Formula	Space group	Case	lab value	Functional	Result
Rb3MnO3	P21/c	-	-	hybrid DFT (HSE06)	calculated smallest direct gap 3.00 eV
WRb2Br5Cl	Fmm2	-	-	hybrid DFT (HSE06)	calculated smallest direct gap 1.19 eV
Cd2SO6H2	C2/c	-	density = 4.56 g/cm³ (β)	hybrid DFT (HSE06)	calculated smallest direct gap 4.76 eV; calculated density 4.46 g cm⁻³; energy above the lowest-energy combination of other phases -33 meV/atom
La2S3	C2/m	-	La2S3 (phase not stated): band gap = 2.8 eV; La2S3 (γ, Th3P4-defect structure, I-43d): optical gap = 2.8 eV	hybrid DFT (HSE06)	calculated smallest direct gap 2.93 eV; calculated band gap with SOC 2.92 eV
Cm(BF4)3	P63/m	-	-	hybrid DFT (HSE06)	calculated smallest direct gap 8.62 eV; calculated band gap with SOC 6.88 eV
HfAgRbF6	P-31c	-	-	hybrid DFT (HSE06)	calculated smallest direct gap 5.37 eV; calculated band gap with SOC 5.27 eV; calculated minimum direct band gap with spin-orbit coupling 5.27 eV
Y2Si9B36C	Cm	-	-	hybrid DFT (HSE06)	calculated smallest direct gap 2.09 eV; calculated band gap with SOC 1.86 eV
Rb2PdBr4	P4/mmm	-	-	hybrid DFT (HSE06)	calculated smallest direct gap 2.67 eV; calculated band gap with SOC 2.56 eV; calculated minimum direct band gap with spin-orbit coupling 2.56 eV
AgCsHBr3	C2/m	-	-	r2SCAN+rVV10	calculated smallest direct gap 2.93 eV
Ag2WO4	Pnn2	-	optical gap = 3.22 eV (at an unstated temperature, on a commercial sample)	vdW-DF2	calculated smallest direct gap 1.79 eV
Cd12Ge17B8O58	P-4	on the r2SCAN structure	-	B3LYP	calculated smallest direct gap 4.27 eV
SrSc4Si5O17	P21/m	-	-	hybrid DFT (HSE06)	calculated smallest direct gap 6.60 eV; calculated band gap with SOC 6.48 eV
Ba2SbCl	R-3m	-	-	HSEsol	calculated smallest direct gap 1.49 eV; calculated band gap with SOC 1.19 eV; calculated density 4.63 g cm⁻³; energy above the lowest-energy combination of other phases 75 meV/atom
MoFeSr4O8	C2/m	-	-	hybrid DFT (HSE06)	calculated smallest direct gap 1.19 eV
SnPtO4	Pnma	-	-	hybrid DFT (HSE06)	calculated smallest direct gap 3.15 eV
Ga4Pb4GeS12	P-421c	-	band gap = 2.35 eV (optical spectrum)	hybrid DFT (HSE06)	calculated smallest direct gap 3.25 eV; calculated band gap with SOC 2.83 eV; calculated minimum direct band gap with spin-orbit coupling 2.96 eV